First-principles data

According to PBEsol, Sc3Hf2N4 (R-3m) (-0.5% uniaxial strain along [0001]) has a density of electronic states g(E) within roughly 0.2 eV on either side of the Fermi level of 0.322 states/eV per atom, a total energy per atom referenced to zero strain of 0.264 meV atom⁻¹ and a stress along the uniaxial loading direction (positive for tension) of -1.450 GPa.
At the HISS level, CrNi3Pt4 (I4/mmm, No. 139) (-1.2% [001] uniaxial strain) shows a density of electronic states g(E) within roughly 0.2 eV on either side of the Fermi level of 0.290 states/eV per atom, a spin polarisation near the Fermi level of -42.98 % and a largest on-site spin moment of 3.108 μB.
At the HSE06 level, Sn2Te6Ti (C2/m, No. 12) shows a density of electronic states g(E) within roughly 0.2 eV on either side of the Fermi level of 0.526 states/eV per atom.
At the PBEsol+D3(BJ) level, the (110) surface of AuSn (P4/mmm) (9.7 Å film) (remark: doubtful) shows a density of electronic states g(E) within roughly 0.2 eV on either side of the Fermi level of 0.405 states/eV per atom.
At the r2SCAN level, MnSi (Pm-3m) shows a density of electronic states g(E) within roughly 0.2 eV on either side of the Fermi level of 0.905 states/eV per atom, a mean Fermi speed of 4.209 10⁵ m/s and a second-order elastic constant C12 of 189.7 GPa.
At the PBEsol+SOC level, CuHf5 (P4/mmm, No. 123) shows a density of electronic states g(E) within roughly 0.2 eV on either side of the Fermi level of 1.140 states/eV per atom.
At the PBEsol level, ordered AlSb0.5As0.5 (P4/mmm, No. 123) (+2.4% [110] uniaxial strain, lateral dimensions fixed) shows a density of electronic states g(E) within roughly 0.2 eV on either side of the Fermi level of 0.519 states/eV per atom, a mean Fermi speed of 6.226 10⁵ m/s and a stress along the uniaxial loading direction (positive for tension) of 3.253 GPa.
At the GAM level, Ni3Sn4 (C2/m) shows a density of electronic states g(E) within roughly 0.2 eV on either side of the Fermi level of 0.434 states/eV per atom.
At the PBEsol+SOC level, Mg3TaAu4 (P4/mmm) (on the lattice of Mg3HfAu4) shows a density of electronic states g(E) within roughly 0.2 eV on either side of the Fermi level of 0.465 states/eV per atom.
At the LDA level, Zn2GeSiBiSb3 (P1) shows a density of electronic states g(E) within roughly 0.2 eV on either side of the Fermi level of 0.019 states/eV per atom.
According to r2SCAN+D3(BJ), a two-dimensional crystal of Te2Ti (R-3m, No. 166) (4-layer-thick film) has a density of electronic states g(E) within roughly 0.2 eV on either side of the Fermi level of 0.406 states/eV per atom.
According to r2SCAN, AlV2 (I4/mmm, No. 139) (in the Nb2Al lattice) has a density of electronic states g(E) within roughly 0.2 eV on either side of the Fermi level of 1.059 states/eV per atom, a mean Fermi speed of 2.454 10⁵ m/s, a Voigt–Reuss–Hill shear modulus of 48.59 GPa, a VRH-averaged elastic modulus E of 112.2 GPa, a second-order elastic constant C11 of 89.95 GPa and a second-order elastic constant C12 of 37.18 GPa.
At the r2SCAN level, Ti2Si (I4/mcm) (on the lattice of Ti2Ge) shows a density of electronic states g(E) within roughly 0.2 eV on either side of the Fermi level of 0.505 states/eV per atom, a Voigt–Reuss–Hill shear modulus of 95.10 GPa, a VRH-averaged elastic modulus E of 226.6 GPa, a second-order elastic constant C11 of 226.5 GPa, a second-order elastic constant C12 of 86.92 GPa and a second-order elastic constant C13 of 58.03 GPa.
At the rev-vdW-DF2 level, ordered Ta0.2Nb0.8P (R-3m, No. 166) (at p = 6 GPa) shows a density of electronic states g(E) within roughly 0.2 eV on either side of the Fermi level of 0.718 states/eV per atom.
According to optPBE-vdW, Hf2PtNi3Al2 (P3m1) has a density of electronic states g(E) within roughly 0.2 eV on either side of the Fermi level of 0.596 states/eV per atom.
At the r2SCAN level, a (001)-oriented film of CaLaSi2 (~13 Å thick, indexed on the ordered crystal's axes, outermost Si replaced by Ga) shows a density of electronic states g(E) within roughly 0.2 eV on either side of the Fermi level of 0.590 states/eV per atom.
According to HSE06, Co3Mo (P63/mmc, No. 194) (in the MoRh3 lattice) has a density of electronic states g(E) within roughly 0.2 eV on either side of the Fermi level of 0.545 states/eV per atom, a spin polarisation near the Fermi level of -30.62 % and a largest on-site spin moment of 2.260 μB.
At the r2SCAN+rVV10 level, CoCu (Pm-3m, No. 221) shows a density of electronic states g(E) within roughly 0.2 eV on either side of the Fermi level of 0.843 states/eV per atom, a mean Fermi speed of 3.841 10⁵ m/s, a spin polarisation near the Fermi level of -65.42 % and a largest on-site spin moment of 1.840 μB.
At the SCAN level, LaTiZnGe2 (I-4m2) shows a density of electronic states g(E) within roughly 0.2 eV on either side of the Fermi level of 0.455 states/eV per atom, a spin polarisation near the Fermi level of 33.55 % and a largest on-site spin moment of 0.325 μB.
At the LAK level, Cr5Mo3 (P4/mmm, No. 123) (remark: doubtful) shows a density of electronic states g(E) within roughly 0.2 eV on either side of the Fermi level of 0.566 states/eV per atom.
At the r2SCAN level, Fe2AlSi (P4/mmm) shows a density of electronic states g(E) within roughly 0.2 eV on either side of the Fermi level of 0.840 states/eV per atom and a mean Fermi speed of 2.831 10⁵ m/s.
According to HSEsol, Al3Ti2 (P4/m, No. 83) has a density of electronic states g(E) within roughly 0.2 eV on either side of the Fermi level of 0.461 states/eV per atom.
According to HSE06, RhTi2 (I4/mmm, No. 139) (-3% [001] uniaxial strain) has a density of electronic states g(E) within roughly 0.2 eV on either side of the Fermi level of 0.304 states/eV per atom, a mean Fermi speed of 5.604 10⁵ m/s, a total energy per atom referenced to zero strain of 9.634 meV atom⁻¹ and a stress along the uniaxial loading direction (positive for tension) of -6.846 GPa.
At the SCAN level, L12 MnPt3 (Pm-3m, No. 221) (+1% biaxial strain parallel to (111)) shows a density of electronic states g(E) within roughly 0.2 eV on either side of the Fermi level of 0.643 states/eV per atom, a mean Fermi speed of 4.988 10⁵ m/s, a spin polarisation near the Fermi level of 30.17 %, a largest on-site spin moment of 4.027 μB, a total energy per atom referenced to zero strain of 3.867 meV atom⁻¹ and an avg. in-plane stress (+ = tension) of 4.342 GPa. Experimentally, unstrained MnPt3 (Pm-3m) has an ordered moment of 3.6 μB (for Mn, 77 K, neutron diffraction with magnetization).
According to r2SCAN, CoLa2NiRh2 (C2/m, No. 12) (+1.6% [010] uniaxial strain, lateral dimensions fixed) has a density of electronic states g(E) within roughly 0.2 eV on either side of the Fermi level of 0.731 states/eV per atom, a total energy per atom referenced to zero strain of 2.448 meV atom⁻¹ and a stress along the uniaxial loading direction (positive for tension) of 2.774 GPa.
According to HSE06, IrPd3Sc4 (P4/mmm, No. 123) (remark: doubtful) has a density of electronic states g(E) within roughly 0.2 eV on either side of the Fermi level of 0.443 states/eV per atom.
According to LDA, Ni2CuSn (Ama2) (at 4 GPa) has a density of electronic states g(E) within roughly 0.2 eV on either side of the Fermi level of 0.580 states/eV per atom.
At the r2SCAN level, a (100)-oriented film of NbRh5 (≈8 Å thick, Nb → Mo substitution at the outermost Nb sites) shows a density of electronic states g(E) within roughly 0.2 eV on either side of the Fermi level of 1.243 states/eV per atom.
According to WC, BaCoP2Rh (I-4m2, No. 119) (in the BaRhCoAs2 lattice) has a density of electronic states g(E) within roughly 0.2 eV on either side of the Fermi level of 0.720 states/eV per atom, a spin polarisation near the Fermi level of 21.44 % and a largest on-site spin moment of 0.595 μB.
According to SG4, Mo8Pd (I4/mmm) has a density of electronic states g(E) within roughly 0.2 eV on either side of the Fermi level of 0.960 states/eV per atom.
According to r2SCAN, Zr3GaC (Cmcm) has a density of electronic states g(E) within roughly 0.2 eV on either side of the Fermi level of 0.622 states/eV per atom.
At the r2SCAN level, CoPtNiSi3 (Pmm2) (-3.6% uniaxial strain along [100], other dimensions held) shows a density of electronic states g(E) within roughly 0.2 eV on either side of the Fermi level of 0.503 states/eV per atom, a total energy per atom referenced to zero strain of 12.10 meV atom⁻¹ and a stress along the uniaxial loading direction (positive for tension) of -7.975 GPa.